Computed values

Crystal; Space group; Case; Method; Result; experimental value
B19 MoIr; Pmma, No. 51; -1% uniaxial strain along [001]; r2SCAN; V/N 14.6 Å3/atom; unstrained MoIr (Pmma): volume 14.64 Å³/atom (diffraction)
monoclinic La4Sb2N2Se; C2/m, No. 12; -; r²SCAN+rVV10; "La 5d orbital occupancy per atom 1.7; barycentre of the filled part of the La 5d band referenced to the Fermi energy -2.85 eV; La 4f orbital occupancy per atom 0.2; barycentre of the filled part of the La 4f band referenced to the Fermi energy -2.10 eV; Sb 5s orbital occupancy per atom 1.6; barycentre of the filled part of the Sb 5s band referenced to the Fermi energy -9.06 eV"; -
In3AsS3; Cm; -; r2SCAN; magnetic moment per atom 0.00 μB/atom; -
Ti2ZnN; P63/mmc; +3.38% shear strain between [0001] and [11-20]; r2SCAN; calculated E_gap 0.00 eV; -
monoclinic CaY2Pd4Ga2; C2/m, No. 12; -; r2SCAN; "hyperbolic bandwidth 0.00 eV; average interband ε₂ between 800 and 2500 nm 42"; -
orthorhombic NiPtGe2; Pmc21, No. 26; -; r2SCAN; "Ni-site Vzz -1.65 ×10²¹ V/m²; Ni-site field-gradient asymmetry parameter 0.80; abs(CQ) for Ni 6.46 MHz; highest zero-field quadrupole resonance frequency of the Ni nuclei 3.56 MHz"; -
tetragonal W4PtCuAl10; I4/mmm, No. 139; -; BLYP; DOS within ~0.4 eV of EF 0.359 states/eV per atom; -
orthorhombic CuFeSc2O5; Pmn21, No. 31; -; r²SCAN+U; magnetic moment per atom 0.00 μB/atom; -
orthorhombic calcium chloride; Pnnm, No. 58; -; PBE; "unit-cell edge length a 6.434 Å; lattice parameter b 6.478 Å; c 4.195 Å"; a = 6.24, c = 4.2 Å (on the paper's own axes)
Rb2TlYF6; P21/c; -; r2SCAN; "Bader partial charge averaged over Rb sites 0.91 e; Bader partial charge averaged over Tl sites 0.88 e; Bader partial charge averaged over Y sites 2.36 e; Bader partial charge averaged over F sites -0.84 e"; -
cubic PtAg3; Pm-3m, No. 221; -; LDA; frequency of the lowest Γ-point optical mode (negative values denote imaginary frequencies) 121.9 cm-1; -
trigonal SnGe12Si3; P3m1, No. 156; neutral point defect V_Ge (site 11 of 12), 64-atom cell; PBEsol; calculated E_LUMO − E_HOMO 0.000 eV; -
Tl4NpF10; C2/m; -; HSE06; calculated E_gap 0.78 eV; -
tetragonal W3GeSi5; I4mm, No. 107; -; SevenNet-l3i5 (machine-learned potential); bulk elastic modulus 216 GPa; -
Li4HF3; Pm-3m; -; WC; calculated lowest direct bandgap 6.847 eV; -
orthorhombic CsKTlSb; Amm2, No. 38; -; r²SCAN with spin–orbit coupling; "hole-band spin splitting 200 meV; conduction-band spin splitting 90 meV"; -